With r²SCAN+U, we obtain for La11V4O26 (space group P-1) an inverse volume compressibility of 92.4 GPa.
Calculations on Zr2Ni3IrSi4 (space group P-4m2) with r2SCAN yield an inverse volume compressibility of 193 GPa.
With r2SCAN, we obtain for ZrTiO4 (space group P21/c) an inverse volume compressibility of 213 GPa. In experiments on ZrTiO4 (columbite-type (alpha-PbO2), disordered cations, Pbcn), the bulk modulus is 144 GPa (ceramic, 300 K, high-pressure x-ray diffraction).
With r²SCAN+rVV10, we obtain for TaMoSe2S2 (space group P-6m2) an inverse volume compressibility of 39.8 GPa.
Calculations on Ca2CoO4 (space group Immm) with r²SCAN+U yield an inverse volume compressibility of 127 GPa.
With r²SCAN+rVV10, we obtain for defect chalcopyrite CdAl2Te4 an inverse volume compressibility of 33.1 GPa.
With r²SCAN+rVV10, we obtain for KAs4O6Cl (space group P6/mmm) an inverse volume compressibility of 36.5 GPa.
Calculations on Bi3(TeO6)(BO3) (space group P63) with r2SCAN yield an inverse volume compressibility of 69.9 GPa.
Calculations on Ba3LaNb2O9 (space group P-3m1) with r2SCAN yield an inverse volume compressibility of 125 GPa.
Calculations on Bi(SO3)F (space group P21/m) with r2SCAN yield an inverse volume compressibility of 27.2 GPa.
Calculations on Ag8SeF6 (space group R-3) with r2SCAN yield an inverse volume compressibility of 67.3 GPa.
Calculations on La2Ag2Al (space group C2/m) with r2SCAN yield an inverse volume compressibility of 53.8 GPa.
With r2SCAN, we obtain for ZrTi2Rh3 (space group P4/mmm) an inverse volume compressibility of 183 GPa.
With r2SCAN, we obtain for Ba4Zn2Al3 (space group C2/m) an inverse volume compressibility of 23.5 GPa.
With r2SCAN, we obtain for K2BiWO4(PO4) (space group Ibca) an inverse volume compressibility of 52.5 GPa.
With r²SCAN+U, we obtain for LiV2O5 (space group Cmc21) an inverse volume compressibility of 65.3 GPa.
Calculations on LaNb7O12 (space group P21/c) with r2SCAN yield an inverse volume compressibility of 179 GPa.
Calculations on Sr2Bi2Se5 (space group P-3m1) with r²SCAN+rVV10 yield an inverse volume compressibility of 36.4 GPa.